{"formula": "RbTl2BSe3", "sg": "P21/c", "xc": "HSE06 hybrid DFT", "theoretical minimum direct band gap [eV]": 2.61}
{"formula": "Nd3CNCl2", "sg": "Cm", "xc": "r2SCAN+rVV10", "remark": "4f levels left out", "theoretical minimum direct band gap [eV]": 0.67}
{"formula": "Mo₂Pd₃Cl₁₂", "sg": "P2/m, No. 10", "xc": "r2SCAN+U+rVV10", "theoretical minimum direct band gap [eV]": 0.61}
{"formula": "K2Ge2Si2O7", "sg": "P-3m1", "xc": "HSE06 hybrid DFT", "theoretical minimum direct band gap [eV]": 4.86}
{"formula": "Au₂KRbS₆", "sg": "C2, No. 5", "xc": "HSE06 hybrid DFT", "theoretical minimum direct band gap [eV]": 2.90}
{"formula": "AlZn₂K₂As₃", "sg": "Pm, No. 6", "xc": "HSE06 hybrid DFT", "theoretical minimum direct band gap [eV]": 1.26}
{"formula": "Pd₂Se₃Cl", "sg": "P1̄, No. 2", "xc": "HSE06 hybrid DFT", "theoretical minimum direct band gap [eV]": 1.57}
{"formula": "HfCs₂S₃", "sg": "Cmcm, No. 63", "xc": "HSE06 hybrid DFT", "theoretical minimum direct band gap [eV]": 3.00, "density [g/cm3]": 4.40, "decomposition energy ΔEd (compound minus competing phases) [meV/atom]": -74}
{"formula": "K₂TeI₄", "sg": "P4/mmm, No. 123", "xc": "HSE06 hybrid DFT", "theoretical minimum direct band gap [eV]": 1.54}
{"formula": "CuLuSrS₃", "sg": "Cmcm, No. 63", "xc": "HSE06 hybrid DFT", "theoretical minimum direct band gap [eV]": 2.50}
{"formula": "AgNa₂Sb", "sg": "P6₃/mmc, No. 194", "xc": "HSE06 hybrid DFT", "theoretical minimum direct band gap [eV]": 0.46}
{"formula": "NaTl2BiF6", "sg": "Fm-3m", "xc": "HSE06 hybrid DFT", "theoretical minimum direct band gap [eV]": 4.93, "density [g/cm3]": 6.70, "decomposition energy ΔEd (compound minus competing phases) [meV/atom]": 24}
{"formula": "K2SnTe5", "sg": "I4/mcm", "xc": "HSE06 hybrid DFT", "theoretical minimum direct band gap [eV]": 1.06}
{"formula": "Ac2MnPdO6", "sg": "R-3", "xc": "r2SCAN+U", "theoretical minimum direct band gap [eV]": 0.80}
{"formula": "Ga₂S₃", "sg": "P6₁22, No. 178", "xc": "HSEsol", "theoretical minimum direct band gap [eV]": 3.07, "density [g/cm3]": 3.68, "lab value": "Ga2S3 (Cc): density 3.6 g/cm³; Ga2S3 (monoclinic, Cc): band gap 3.05 eV (single crystal, 300 K, thermoreflectance)"}
{"formula": "perovskite HfCaS₃", "xc": "HSE06 hybrid DFT", "theoretical minimum direct band gap [eV]": 2.32}